Computed values

r2SCAN predicts that MoNb7 (#139) has a formation energy of 0.0 eV per atom.

r2SCAN predicts that AlMn3Ti2 (#123) has a states at the Fermi level of 0.76 per eV per atom.

r2SCAN predicts that Ba3SiO5 (#140) has a band gap's slope at 300 K (by vibrations at a fixed lattice) of -0.83 meV/K, a band gap's zero point shift (by vibrations at a fixed lattice) of -475 meV and a band gap's shift at 300 K (by vibrations at a fixed lattice) of -620 meV.

r2SCAN predicts that brannerite-type V2ZnO6 has an electron mass (along b) of 2.0 m_e, an electron mass (at 9° from a) of 5.2 m_e and an electron mass (at 9° from the normal to the ab plane) of 13 m_e.

r2SCAN predicts that Rh6ScSb4 (#187) has a colour CIELAB (L*) of 76, a colour CIELAB (a*) of -1, a colour CIELAB (b*) of 2 and a colour CIELAB (C*) of 2.

r2SCAN+U predicts that K2SrNp2O7 (I4/mmm) has a mean Bader charge (K) of 0.86 e, a mean Bader charge (Sr) of 1.66 e, a mean Bader charge (Np) of 2.66 e and a mean Bader charge (O) of -1.24 e.

r2SCAN predicts that RhYbB4 (#55) has an electrons per atom (filled shells, B 2p) of 2.4 and a band centre from the Fermi level (filled shells, B 2p) of -4.68 eV.

r2SCAN predicts that In7AuBa2 (#115) has a unscreened plasma energy of free electrons of 4.32 eV, a least unscreened plasma energy over polarisations of 2.96 eV, a lowest plasmon of 10.40 eV, a plasmonic quality −ε1/ε2 at 633 nm of 0.20, a sunlight absorbed by an opaque piece of 38 % and a daylight through a 10 nm film of 21 %.

WC predicts that L12 Co3V has a formation energy of -0.2 eV per atom.

r2SCAN gives NiTi (#62) a resistivity times mean free path along worst axis of 39.0 ×10⁻¹⁶ Ω m².

r2SCAN gives AlNd2O3N (#107) a bulk over shear modulus of 1.63, a longitudinal sound speed of 6.92 km/s, a transverse sound speed of 4.02 km/s, a mean sound speed of 4.46 km/s, a Debye temperature of 575 K and a minimum lattice thermal conductivity of 1.6 W/(m K).

r2SCAN predicts that Zr5C3As2 (#166) has a superconducting gap of 0.38 meV, a gap spread of 46 %, a London penetration depth of 61 nm, a coherence length of 180 nm, a Sommerfeld coefficient with phonon enhancement of 14 mJ/(K² mol of formula units) and a states of both spins at Fermi level of 0.40 per eV per atom.

r2SCAN predicts that α-Ta5Si3 (I4/mcm) has a width of the hyperbolic range of photon energy of 0.00 eV, a chroma C* of 2, a lightness L* of 78, a redness a* of 1, a yellowness b* of 2 and a least plasma energy over polarisations of 2.45 eV.

r2SCAN+rVV10 predicts that C16H12F3NO4S (#2) has a computed least direct gap of 3.85 eV.

r2SCAN with spin–orbit coupling predicts that Pd3Ni4Co (#139) has a spin magnetisation of 0.73 T.

r2SCAN predicts that GaCuRhCa2 (#44) has a quadrupole coupling size (Ga) of 36.8 MHz and a highest NQR line (Ga) of 19.1 MHz.

r2SCAN gives IrMo3V4 (#123) a plasma frequency of 5.14 eV, a rms Fermi velocity of 5.12 ×10⁵ m/s, a resistivity times mean free path of 10.4 ×10⁻¹⁶ Ω m², a lowest plasma frequency of 5.06 eV, a highest plasma frequency of 5.30 eV and a resistivity times mean free path along best axis of 9.62 ×10⁻¹⁶ Ω m².

r2SCAN predicts that MnCe2LiS5 (#36) has a log moment slope with log volume of 0.35 and a hydrostatic bulk modulus of 63.3 GPa.

r2SCAN+U predicts that MnCsP4O12 (#4) has a field gradient Vzz (Cs) of -9.05 ×10²¹ V/m², a field gradient's asymmetry (Cs) of 0.48, a quadrupole coupling size (Cs) of 0.751 MHz, a highest NQR line (Cs) of 0.157 MHz, a field gradient Vzz (Mn) of -5.11 ×10²¹ V/m² and a field gradient's asymmetry (Mn) of 0.39.

evGW@r2SCAN gives In4Al2P3Sb2As (R3) (-1.5% biaxial strain in the (10-10) plane) a computed band gap of 0.5 eV.

r2SCAN+U gives InNi2SbO6 (#146) an electrons per atom (filled shells, Ni 3d) of 8.2, a band centre from the valence band top (filled shells, Ni 3d) of -2.41 eV, an electrons per atom (filled shells, In 5s) of 0.5, a band centre from the valence band top (filled shells, In 5s) of -5.42 eV, an electrons per atom (filled shells, In 5p) of 0.7 and a band centre from the valence band top (filled shells, In 5p) of -4.08 eV.

HSE06 with spin–orbit coupling gives the Cd0.4375Mg0.5625S0.9375Se0.0625/Zn0.5Cd0.5S0.125Se0.625Te0.25 heterojunction, pseudomorphic on InP(110) an electron barrier from the first layer into the second of -0.279 eV, a hole barrier from the first layer into the second of -1.21 eV, a computed first layer's gap of 2.94 eV and a computed second layer's gap of 1.45 eV.

r2SCAN+rVV10 predicts that CsTlGeBr4 (I4mm) has a mean electron effective mass of 0.25 electron masses.

r2SCAN+rVV10 gives tetragonal AuCsI3 perovskite (#139) a gap slope with pressure of -276 meV/GPa, a computed gap slope with log volume of 4.51 eV, a computed least direct gap slope with log volume of 4.27 eV and a hydrostatic bulk modulus of 16.3 GPa.

r2SCAN+rVV10 predicts that cubic ScN(100) covered by orthorhombic SrCaSi(100) has a work of separation of 0.65 J/m², a shortest distance across of 2.58 Å and an interface dipole of -0.87 eV.

Experiment gives unstrained InAgO2 (R-3m) a volume of 14.63 Å³/atom (diffraction). PET-OMat-S (machine-learned potential) predicts that delafossite InAgO2 (ε_[1-100] = -2.4%, uniaxial) has a volume of 15 Å³ per atom.

PBE0 gives an oxygen divacancy in monoclinic ZrO2 (#14) a binding energy (positive if they attract) (v_O(+2) + v_O(+2) → v_O–v_O(+4)) of -0.68 eV, a binding energy (positive if they attract) (v_O(+1) + v_O(+2) → v_O–v_O(+3)) of -0.34 eV, a binding energy (positive if they attract) (v_O(+1) + v_O(+1) → v_O–v_O(+2)) of -0.21 eV, a binding energy (positive if they attract) (v_O(0) + v_O(+1) → v_O–v_O(+1)) of 0.06 eV, a binding energy (positive if they attract) (v_O(0) + v_O(0) → v_O–v_O(0)) of 0.04 eV and a binding energy (positive if they attract) (v_O(-1) + v_O(0) → v_O–v_O(-1)) of 0.28 eV.

r2SCAN+rVV10 predicts that NbV3Se2S6 (Pmm2) has a shear modulus of 26.5 GPa, a Young's modulus of 66.7 GPa, a Poisson ratio of 0.26, a density of 4.33 g/cm³, a hydrostatic bulk modulus of 34.6 GPa and a universal anisotropy index of 6.1.

r2SCAN+rVV10 gives CaY2O2 (I4/mmm) a field gradient Vzz (Ca) of -2.47 ×10²¹ V/m², a field gradient's asymmetry (Ca) of 0.00, a quadrupole coupling size (Ca) of 2.43 MHz, a highest NQR line (Ca) of 0.521 MHz, a field gradient Vzz (Y) of 2.36 ×10²¹ V/m² and a field gradient's asymmetry (Y) of 0.00.

r2SCAN with spin–orbit coupling gives Rb2C6O4Br2·2H2O (#14) (remark: The undoped crystal's own electrons and holes change the coefficient by 10 μV/K or more up to 10¹⁸ per cm³ at 900 K, and the second set's often at heavier doping and lower temperature too. Those values hang on the gap, and on giving electrons and holes the same relaxation time. r2SCAN usually makes a gap too narrow. HSE06 gives these bands a gap of 2.29 eV) a undoped Seebeck coefficient with scattering by density of states (900 K) of 161 μV/K.

r2SCAN with spin–orbit coupling predicts that CB electrons in Sn2Sb2Te5 (#164) (remark: The undoped crystal's own electrons and holes change the coefficient by 10 μV/K or more up to 10¹⁸ per cm³ at 300 K, up to 10¹⁹ at 600 K and up to 10²⁰ at 900 K, and the second set's often at heavier doping and lower temperature too. Those values, of which some even have their sign reversed, hang on the gap, and on giving electrons and holes the same relaxation time. r2SCAN usually makes a gap too narrow. HSE06 gives these bands a gap of 0.15 eV) has a Seebeck coefficient at 300 K (doping 1e+18 per cm³) of -90 μV/K, a Seebeck coefficient at 300 K (doping 1e+19 per cm³) of -159 μV/K, a Seebeck coefficient at 300 K (doping 1e+20 per cm³) of -60 μV/K and a Seebeck coefficient at 300 K (doping 1e+21 per cm³) of -50 μV/K.

r2SCAN predicts that dilute-limit Ga incorporation in PtSrGe (#198) (remark: it replaces Ge; with a chemical potential of -1.19 eV for the replaced atom) has a heat of solution from its element of -0.95 eV.